DFT results

KSnSb (P63mc)
functional: HSEsol
volume: 35.6 Å³/atom
measured: volume = 35.89 Å³/atom (diffraction)

B1 ScN, (001) biaxial strain, ε = +1.5%
functional: PW91
volume: 11.8 Å³/atom
measured: unstrained ScN (Fm-3m): volume = 10.94 Å³/atom (diffraction)

α-Zr2N2S, under 2 GPa
functional: WC
volume: 14.1 Å³/atom
measured: Zr2N2S (P-3m1) at ambient pressure: volume = 14.43 Å³/atom (diffraction)

LiLuMgN2 (P3m1)
functional: DFT (r2SCAN)
volume: 11.4 Å³/atom

γ-MgAgSb
functional: DFT (LDA)
volume: 21.8 Å³/atom
measured: MgAgSb (I-4c2): volume = 22.27 Å³/atom (diffraction)

B2 MgAg (Pm-3m), +3% biaxial strain in the (001) plane
functional: PET-MAD-S 1.6 (machine-learned potential)
volume: 18.4 Å³/atom
measured: unstrained MgAg (Pm-3m): volume = 18.16 Å³/atom (diffraction)

rock-salt SrTe, [001] axis strained uniaxially by -3%
functional: PET-MAD-S 1.6+D3(BJ) (machine-learned potential)
volume: 35.9 Å³/atom

CsLiF2 (P4/mmm)
functional: optB88-vdW
volume: 22.1 Å³/atom
measured: CsLiF2 (C2/c): volume = 17.88 Å³/atom (diffraction)

Ti2Ga (P63/mmc)
functional: DFT (r2SCAN)
volume: 16.0 Å³/atom
measured: volume = 16.15 Å³/atom (diffraction)

Cu, under 1.5 GPa
functional: DFT (PBE)
volume: 12.0 Å³/atom
measured: Cu (Fm-3m) at ambient pressure: volume = 11.83 Å³/atom (diffraction)

KYTe2 (R-3m)
functional: DFT (LDA)
volume: 32.8 Å³/atom

K2MgZnF6 (Fm-3m)
functional: WC
volume: 13.2 Å³/atom